First-principles data

- hexagonal RbPbGeO3F (P-6m2): r²SCAN0 computed band gap 5.1 eV
- monoclinic Ga2Al2NSb3 (C2): HSE06 hybrid DFT computed band gap 0.6 eV
- triclinic YScO2(O2) (P-1): r2SCAN meta-GGA computed band gap 3.9 eV
- Na2GeS3 (P21/c): r2SCAN meta-GGA computed band gap 3.0 eV
- LiAt (Fm-3m): r²SCAN+rVV10 computed band gap 3.5 eV
- trigonal Mg6SeO5 (P31m): RS-DDH computed band gap 5.1 eV
- orthorhombic CaCoAuSiGe (Imm2), periodic 1/1 multilayer: HSEsol computed band gap 0.0 eV
- tetragonal LaInOSe2 (P4/nmm): r2SCAN meta-GGA computed band gap 1.2 eV
- orthorhombic Hf3SiO (Cmcm), 6 GPa: AM05 computed band gap 0.0 eV
- tetragonal CoMn3 (P4/nmm): r²SCAN+rVV10 (remark: doubtful) computed band gap 0.0 eV
- monoclinic BaAgN (C2/c), uniaxial strain ε = -1.2% along [010]: HSE06 hybrid DFT computed band gap 1.2 eV
- Na2LiCdF6 (P21/c): HSE06 hybrid DFT computed band gap 0.9 eV
- orthorhombic BaDyCuTe3 (Cmcm): HSE06 hybrid DFT (remark: 4f levels left out) computed band gap 1.1 eV
- rhombohedral Na3In3GeO8 (R-3m): HSE06 hybrid DFT computed band gap 3.8 eV
- monoclinic Li4HI5 (Cm): HSE06 hybrid DFT computed band gap 4.0 eV
- TlNiO3 perovskite (P21/c): HSE06 hybrid DFT computed band gap 1.1 eV
- SrBa2Zn2Ga2 (R-3m): HSE06 hybrid DFT computed band gap 0.0 eV
- monoclinic In4Al2NSb2As3 (Pm): r2SCAN meta-GGA computed band gap 0.0 eV
- rhombohedral K4BeP2 (R-3m): HSE06 hybrid DFT computed band gap 1.9 eV
- CoNi2Al2, (001) slab, thickness ≈ 7 Å, indices referred to the ordered cell, Cu substituted for the outermost Ni: HSE12s computed band gap 0.0 eV
- BaAgP (P-6m2), -3% uniaxial strain along [0001]: rSCAN computed band gap 0.3 eV
- cubic Ca3AlO (Pm-3m), uniaxial strain ε = +0.5% along [110]: HSE03 computed band gap 0.0 eV
- hexagonal Co3N, (10-10) plane strained biaxially by +1.6%, remaining dimensions unchanged: HSE06 hybrid DFT computed band gap 0.0 eV
- triclinic BaPd(IO3)4 (P1), geometry: r2SCAN: B3LYP computed band gap 4.1 eV; vs lab value: band gap = 1.97 eV (UV-vis diffuse reflectance)
- monoclinic BiCu2RuO6 (C2/c): r2SCAN meta-GGA computed band gap 0.0 eV
- cubic LiVPtZn (F-43m), constrained to the LiNbPtZn lattice: HSE06 hybrid DFT computed band gap 0.7 eV
- orthorhombic BaZnO2 (Cmcm): B1WC computed band gap 3.6 eV
- tetragonal LiCu2TaSe4 (P-42m): r2SCAN meta-GGA computed band gap 1.7 eV
- orthorhombic In2Al2PNSb2 (Pmm2), periodic 1/1 multilayer: r2SCAN meta-GGA computed band gap 0.0 eV
- tetragonal SrH2Br4 (I-42d): HSE06 hybrid DFT computed band gap 5.4 eV
- monoclinic YInSc2Al2N6 (Cm): r2SCAN meta-GGA computed band gap 1.5 eV
- rhombohedral LuCuZnTe3 (R3m): r²SCAN+rVV10 computed band gap 0.8 eV